First-principles data

Compound, Symmetry, System, experiment, Functional, Mean atomic volume [Å^3/atom]
trirutile magnesium ditantalate, -, -1.5% equibiaxial strain in (001), unstrained MgTa2O6 (P42/mnm): volume 11.38 Å³/atom (diffraction), DFT (PBEsol), 11.2
MgScPt, Cmcm, -4.5% biaxial strain in the (001) plane, -, HSE06 hybrid DFT, 17.9